DFT results

monoclinic MnV4N5 in C2, #5 by r2SCAN -> calculated band gap 0.00 eV
rhombohedral Y6WO12 in R-3, #148 by r2SCAN+rVV10 -> density 5.94 g/cm³, energy above competing phases -10 meV/atom, cohesive energy 7.29 eV/atom [measured: Y6WO12 (Fm-3m): density 6000 kg/m³, or 6 g/cm³]
CrB-type calcium monosilicide, (001)-plane biaxial strain: +1.6%, cell clamped out of plane by PET-OMAD-S (machine-learned potential) -> energy relative to the unstrained cell 4.553 meV/atom, mean in-plane stress, positive in tension 1.882 GPa
tetragonal Gd2CrO6 in I-42m, #121 by r2SCAN -> largest atomic moment 6.86 μB, magnetisation 0.00 T, lead of parallel spins over the best other order -4 meV per magnetic atom
vacancy-ordered double perovskite dipotassium hexabromoosmate by PBE -> volume 32.5 Å³/atom [measured: volume 30.35 Å³/atom (diffraction)]
A-type lanthanum(III) oxide, P = 4 GPa by PBEsol -> bulk modulus 139 GPa [measured: La2O3 (A-type hexagonal, P-3m1) at ambient pressure: bulk modulus 113 GPa]
cubic aluminium in Fm-3m, #225, P = 6 GPa by EAM (force field) -> volume 15.5 Å³/atom [measured: Al (Fm-3m) at ambient pressure: volume 16.60 Å³/atom (diffraction)]
hexagonal SrPt in P6_3/mmc, #194 by r2SCAN, for the best-conducting or the mean polarisation -> energy of the lowest plasmon for the best-conducting or the mean polarisation 8.03 eV